Calculated properties

scheelite-type YVO<sub>4</sub>, +1% uniaxial strain parallel to [001]
functional: DFT (PBEsol)
mean atomic volume: 11.7 Å³ per atom
observed: unstrained YVO4 (I41/amd): volume = 13.28 Å³/atom (diffraction)

Rh<sub>3</sub>Zn<sub>5</sub> in I4/mmm
functional: r2SCAN meta-GGA
interband imaginary permittivity ε″ at 0.5 eV: 38
interband imaginary permittivity ε″ at 0.75 eV: 28
interband imaginary permittivity ε″ at 1 eV: 26
interband imaginary permittivity ε″ at 1.25 eV: 26
interband imaginary permittivity ε″ at 1.5 eV: 27
interband imaginary permittivity ε″ at 2 eV: 17

P-4m2 InGaSb2(100) [zincblende (110)] on R-3 TiNb3O6(10-11)
functional: r2SCAN+rVV10 with HSE06 band edges
VBO (film relative to the substrate): 0.54 eV
CBO (film relative to the substrate): -0.69 eV

BaZnF4 in Cmc21, O on F's site, site 4a at 0 0.47 0.36
functional: r2SCAN with HSE06 band edges
number of unpaired electrons per defect of charge +1: 2
number of unpaired electrons per defect of charge 0: 1
number of unpaired electrons per defect of charge -1: 0.00

Ca<sub>4</sub>NiO<sub>6</sub> in R-3c, calcium-on-nickel antisite (Ca<sub>Ni</sub>), host decomposition products as atomic reservoirs
functional: r2SCAN with HSE06 band edges
remark: further charges may be stable
defect formation energy at mid-gap: 4.45 eV

La<sub>2</sub>MoO<sub>6</sub> in I4<sub>1</sub>/acd, molybdenum self-interstitial (Mo<sub>i</sub>)
functional: r2SCAN with HSE06 band edges
number of unpaired electrons per defect of charge +6: 0.00
number of unpaired electrons per defect of charge +4: 2
number of unpaired electrons per defect of charge +3: 1
number of unpaired electrons per defect of charge +2: 0.00
number of unpaired electrons per defect of charge +1: 1
number of unpaired electrons per defect of charge 0: 0.00

Na<sub>3</sub>PbIn<sub>3</sub>I<sub>8</sub> in R-3m
functional: r2SCAN+rVV10
heat of formation: -0.91 eV/atom

Y<sub>3</sub>MgFe in C2/m
functional: r2SCAN meta-GGA
principal component of the electric field gradient at the magnesium site: 1.06 ×10²¹ V/m²
EFG asymmetry parameter η at the Mg site: 0.28
size of the Mg NMR quadrupolar coupling C<sub>Q</sub>: 5.09 MHz
highest zero-field quadrupole resonance frequency of the Mg nuclei: 1.50 MHz
principal component of the electric field gradient at the iron site: -3.27 ×10²¹ V/m²
EFG asymmetry parameter η at the Fe site: 0.06